## orthorhombic Ni₂Al [Cmc2₁]
r2SCAN results
enthalpy of formation: -0.31 eV per atom

## monoclinic C₁₃H₂₃ClO [P2₁]
r2SCAN+rVV10 results
enthalpy of formation: -0.22 eV per atom

## gamma-TiAl [P4/mmm]
optB88-vdW results
enthalpy of formation: -0.42 eV per atom
lab value: formation enthalpy -72.7 kJ/mol

## InSb₂Se, two-dimensional (2D) nanosheet
HSE06+D3(BJ) results
remark: doubtful: it includes the strain energy of another functional's geometry
enthalpy of formation: -0.03 eV per atom

## hexagonal BaAlGe [P6̄m2]
r2SCAN+rVV10 results
enthalpy of formation: -0.59 eV per atom

## tetragonal scheelite BiVO₄
MS2 results
enthalpy of formation: -2.00 eV per atom

## tetragonal MgBeSn₂As₄ [I4̄2m]
r2SCAN+rVV10 results
enthalpy of formation: -0.31 eV per atom

## tetragonal Ga₃Al₂P₂Sb₃ [I4̄m2]
r2SCAN results
enthalpy of formation: -0.32 eV per atom

## Zr2GaC [P63/mmc]
PBEsol results
enthalpy of formation: -0.80 eV per atom

## trigonal SnGe₃Pb₈ [P3m1]
rSCAN results
remark: doubtful: it includes the strain energy of another functional's geometry
enthalpy of formation: 0.20 eV per atom

## B11 TiAu [P4/nmm]
PBEsol results
enthalpy of formation: -0.48 eV per atom

## MgLaAgSiGe [C2221]
r2SCAN results
enthalpy of formation: -0.54 eV per atom

## triclinic Y₈SiTe₇Br₂ [P1̄]
r2SCAN+rVV10 results
enthalpy of formation: -1.62 eV per atom

## RbTlIn2I6 [R3]
r2SCAN+rVV10 results
enthalpy of formation: -0.81 eV per atom

## orthorhombic ZrSnSe₄ [Cmc2₁]
rev-vdW-DF2 results
enthalpy of formation: -0.84 eV per atom

## monoclinic AlZrMoS₅ [Cm]
r2SCAN results
enthalpy of formation: -1.31 eV per atom

## tetragonal Fe₆Ge₂N [P4/mmm]
r2SCAN results
enthalpy of formation: -0.01 eV per atom

## Sc6Fe3Zn3B2C [C2/m]
PBEsol results
enthalpy of formation: -0.30 eV per atom

## orthorhombic Fe₃Al₂ [Fdd2]
SevenNet-0 (machine-learned potential) results
enthalpy of formation: -0.30 eV per atom

## rhombohedral V₂Mo₂Al₃ [R3̄m]
r2SCAN results
enthalpy of formation: -0.24 eV per atom

## orthorhombic Zr₃Fe₄Sn₄ [Pnma]
r2SCAN results
enthalpy of formation: -0.28 eV per atom

## LaGaBi2 [P6/mmm]
r2SCAN+rVV10 results
enthalpy of formation: -0.69 eV per atom

## trigonal SrLaAg₂Bi₂ [P3̄m1]
r2SCAN results
enthalpy of formation: -0.69 eV per atom

## monoclinic Rh₆PtCu [C2/m]
r2SCAN results
enthalpy of formation: 0.01 eV per atom